First-principles data

formula  symmetry  case  theory  remark  result  measured
cesium lutetium oxide (CsLuO₂)  #194  -  PBE  -  ΔHf -2.57 eV atom⁻¹  -
CaC₂-I  #139  -  HSE06@PBE  -  calculated VBM–CBM gap 2.62 eV  -
scheelite-type SrMoO4  I41/a  -  PBEsol  without LO-TO splitting  highest phonon wavenumber at q = 0 (without LO–TO splitting) 881 1/cm  highest zone-centre phonon = 887 cm⁻¹ (powder, Raman)
MnNiGe  P4/nmm  -  r2SCAN  -  mass density 7.66 g/cm³; cohesive energy Ec 4.21 eV atom⁻¹; DOS at EF 0.28 per eV per atom  -
Ca-Au-Al compound CaAu₂Al  #194  -  r2SCAN  -  net magnetization 0.00 μ_B/atom  -
RbVF3  P63/mmc  -  r2SCAN+rVV10  -  ΔHf -3.05 eV atom⁻¹  -
hexagonal WSi₂  -  +0.75% isotropic strain within the (10-10) plane  B3LYP  -  calculated minimum direct band gap 1.522 eV  -
Hf3TiN4  Pm-3m  V substituting for Ti, 1 in 4  PBE  -  unit-cell parameter a 4.485 Å; avg. dopant–NN distance (6 neighbors) 2.241 Å; volume change per atom -0.049 %  -
Cs2CaCoO4  P21/m  -  r2SCAN+U  -  maximum local magnetic moment 2.95 Bohr magnetons; μ_0M_s 0.00 T; energy of the lowest non-ferromagnetic order relative to the ferromagnetic state -8 meV per magnetic atom  -
cesium tantalum selenide (Cs₃TaSe₄)  #62  -  r2SCAN+rVV10  -  mass density 4.79 g/cm³; formation energy ΔEcp relative to the most competing phases -175 meV/atom; cohesive energy Ec 4.09 eV atom⁻¹  -
Y-Os-Al compound YOsAl  #62  nonmagnetic calculation  r2SCAN  -  cell volume per atom 19.2 Å^3/atom  -
barium iron oxide (Ba₂Fe₂O₅)  #5  -  r2SCANh  -  maximum local magnetic moment 3.57 Bohr magnetons; μ_0M_s 0.00 T; energy of the lowest non-ferromagnetic order relative to the ferromagnetic state -252 meV per magnetic atom  BaFeO2.5 (monoclinic vacancy-ordered perovskite, P21/c): ordered moment = 4.2 μB (for Fe, 300 K, neutron powder diffraction)
RbGeCl₃  #11  -  HSE06  -  calculated VBM–CBM gap 4.67 eV  optical gap = 3.9 eV (powder, UV-visible absorption edge)
lithium vanadium telluride (LiVTe₂)  #12  double counting: fixed, kelvin: 600  PBEsol+DMFT at 600 K with a fixed double counting  -  smaller of the magnetic-ion shares of the valence and conduction band edge states in DMFT, taken as 0 when no gap exists or a wide band sets it 0.0 %  -
cesium molybdenum sulfide (CsMo₃S₆)  #189  -  r2SCAN+rVV10  the magnetic order is undecided  net magnetization 0.10 μ_B/atom  -
B₂O₃  #5  -  r2SCAN, of the electrons alone, at long wavelengths  -  n_max − n_min 0.124; index of refraction (n) 1.431  B2O3 (amorphous, dense glass): refractive index = 1.468 (at 589 nm, densified glass); B2O3 (hexagonal, P3121): size of the birefringence = 0.033